crystal; space group; system; theory; remark; result; experiment
Fr₂Hf(BO₃)₂; R3̄m; -; r2SCAN shifted to the HSE06 gap; -; "onset of direct absorption at 1 per μm 5.44 eV; calculated onset above band gap 1.16 eV; onset of direct absorption at 10 per μm 6.67 eV; direct absorption at 589 nm 0.00 per μm; efficiency of an ideal solar cell 0.5 μm thick by direct absorption 0.0 %"; -
C3HAg2N3O3; C2/c; -; r2SCAN+rVV10; -; "field gradient Vzz (H) 2.68 ×10²¹ V/m²; field gradient's asymmetry (H) 0.19; quadrupole coupling size (H) 0.185 MHz; highest NQR line (H) 0.148 MHz"; -
LaMn6Sn4Ge2; P6/mmm; -; r²SCAN; -; "electrons per atom (filled shells, Ge 4p) 3.2; band centre from the Fermi level (filled shells, Ge 4p) -3.29 eV"; -
NiSi (011) covered by Ta (100); -; -; r2SCAN+rVV10; -; "work of separation 4.53 J/m²; shortest distance across 2.49 Å; contact potential -0.895 eV"; -
MnFeNi4Cu2N2; I4/mmm; -; GGA-PBEsol; not the ground state; "density of states within about 0.4 eV of the Fermi level 0.888 states/eV per atom; spin polarisation near the Fermi level -24.21 %; shear modulus (Hill average) 67.00 GPa; Young's modulus (Hill average) 180.4 GPa; highest zone-centre vibration of the computed cell 727.3 cm⁻¹; largest spin moment on one atom 2.405 μB"; -
MnAl; P4/mmm; at 5 GPa; HISS; -; "density of states within about 0.2 eV of the Fermi level 0.271 states/eV per atom; spin polarisation near the Fermi level -55.07 %; largest spin moment on one atom 3.991 μB"; MnAl (τ, P4/mmm) at ambient pressure: ordered moment 1.94 μB (for Mn)
ordered Ag₂In₀.₅Ga₀.₅; C2/m; superlattice period 2 + 2; r²SCAN; -; formation energy -0.01 eV per atom; -
Hf₃IrPdIn₃; P6̄; -2% isotropic strain within the (112̄0) plane; r²SCAN; -; volume 19.5 Å³ per atom; -
I4/mmm TiAl3(112) on Cmc21 Zn2PN3(100); -; -; r2SCAN+rVV10 with HSE06 band edges; this method failed a lab check: a barrier's change between two metals on one substrate; "electron barrier 1.70 eV; hole barrier 2.52 eV"; -
VCo; Pm3̄m; -; GGA-PBEsol; without LO-TO splitting; highest zone-center phonon 204 cm⁻¹; -
Ta₂VMo₆; C2/m; -; r²SCAN; -; bulk modulus 250 GPa; -
Ti₃W₃Al₂C₄; P3m1; -; MACE-MPA-0 (machine-learned potential); -; formation energy -0.56 eV per atom; -
CuCoSe4; P21/c; -; r²SCAN; -; elastic constant (C46) 3.1 GPa; -
La₂SnSb; Cmcm; (010) surface plane; GGA-PBEsol; -; surface energy 0.66 J/m²; -
Sr₂Rh₄ZnGe₃; P4̄m2; -; r²SCAN; -; "nearest neighbours (Rh–Ge) 2.48 Å; nearest neighbours (Rh–Zn) 2.51 Å; nearest neighbours (Sr–Rh) 3.26 Å"; -
B₅N₂As₂Sb; R3m; -; MACE-MPA-0 (machine-learned potential); -; volume 11.7 Å³ per atom; -
Li₃TaO₄; P2/c; -; HSE; -; "calculated least direct gap 6.18 eV; calculated band gap with spin-orbit coupling 6.11 eV; calculated least direct gap with spin-orbit coupling 6.16 eV"; Li3TaO4 (alloy, Fm-3m): smallest direct gap 4.95 eV (diffuse reflectance), band gap 4.65 eV
CoRhAs2; P21/m; -; r²SCAN; -; "elastic constant (C44) 75.6 GPa; elastic constant (C55) 92.6 GPa; elastic constant (C66) 88.5 GPa; elastic constant (C15) -1.7 GPa; elastic constant (C25) -10.5 GPa; elastic constant (C35) 8.2 GPa"; -
Sr₂MnMoO₆; C2/c; -; r2SCAN+U; -; magnetic moment 0.00 μB per atom; -
Ba₄OBr₆; P6₃mc; -; r2SCAN+rVV10; -; "energy above hull 0.0 meV/atom; cohesive energy 4.55 eV/atom; density 4.78 g/cm³"; -
phenakite-type Li₂SeO₄; -; at a temperature of 300 K; r²SCAN; -; "lattice thermal conductivity 4.2 W/(m K); isotopically pure lattice thermal conductivity 4.2 W/(m K); lattice thermal conductivity in 100 nm grains 2.8 W/(m K); lattice thermal diffusivity 1.8 mm²/s; isochoric heat capacity 2.34 MJ/(m³ K); heat capacity weighted anharmonic linewidth percent of frequency 2.1"; -
La₃Sb₂Se; P3̄m1; -; r2SCAN+rVV10; -; "unscreened plasma energy of free electrons 3.14 eV; least unscreened plasma energy over polarisations 2.73 eV; lowest plasmon 1.00 eV; width of clear window above plasmon 0.19 eV; sunlight absorbed by an opaque piece 64 %; daylight through a 10 nm film 43 %"; -
La₂CuN₂F₂; I4/mmm; -; r²SCAN; -; "states at the Fermi level per eV per atom of its element (La 5d) 0.077; states at the Fermi level per eV per atom of its element (La 4f) 0.017; states at the Fermi level per eV per atom of its element (Cu 3d) 0.19; states at the Fermi level per eV per atom of its element (N 2p) 0.14; states at the Fermi level per eV per atom of its element (F 2p) 0.005"; -
C6H16Br6N4O4Re; P-1; -; r2SCAN+rVV10; -; "electrons per atom (filled shells, C 2p) 2.4; band centre from the valence band top (filled shells, C 2p) -6.02 eV; electrons per atom (filled shells, O 2p) 5.0; band centre from the valence band top (filled shells, O 2p) -5.18 eV; electrons per atom (filled shells, Br 4p) 5.4; band centre from the valence band top (filled shells, Br 4p) -2.06 eV"; -